Computed values

Formula & Space group & Case & experimental value & Method & Remark & Mean atomic volume [A^3/atom] \\
\hline
ScMoFe$_{4}$ & F-43m & - & - & r2SCAN meta-GGA & - & 13.7 \\
CaZn$_{2}$Se$_{3}$ & Cc & - & - & r²SCAN+rVV10 & - & 25.9 \\
NbS$_{2}$ & R-3m & - & - & r²SCAN+rVV10 & - & 19.7 \\
Fe5Ir7 & Cmmm & - & - & r2SCAN meta-GGA & not the ground state & 13.5 \\
La$_{3}$YIn$_{2}$Se$_{3}$S$_{3}$ & Cm & - & - & r2SCAN meta-GGA & - & 27.6 \\
Cs$_{2}$MgTe$_{2}$ & Ibam & - & - & r²SCAN+rVV10 & - & 44.2 \\
MgPtSn$_{2}$ & R3m & - & - & r2SCAN meta-GGA & - & 24.3 \\
Ce$_{2}$NiSiI$_{2}$ & P3m1 & - & - & r²SCAN+rVV10 & - & 29.1 \\
AgC$_{6}$F$_{5}$ & Cmcm & - & volume = 13.15 Å³/atom (173 K, diffraction) & r²SCAN+rVV10 & - & 12.6 \\
HfTiMoNi & F-43m & - & - & AM05 & - & 15.2 \\
NbCr$_{4}$Sn & F-43m & - & - & r2SCAN meta-GGA & - & 13.8 \\
Mg2HgN2 & I4/mmm & - & - & PET-OMat-S (machine-learned potential) & - & 13.3 \\
Ag$_{2}$TeCl$_{6}$ & R-3 & 33% unlike-species pairs, R-3 ordering & - & rev-vdW-DF2 & doubtful: a label or description may not fit the structure that was computed & 25.3 \\
NbTeSe & P2$_{1}$/m & - & - & r²SCAN+rVV10 & - & 24.3 \\
Cs$_{2}$LuInI$_{6}$ & P4/mmm & 67% unlike-species pairs, P4/mmm ordering & - & r2SCAN meta-GGA & - & 49.6 \\
TlLaMgTe3 & Cmcm & - & - & r²SCAN+rVV10 & - & 35.3 \\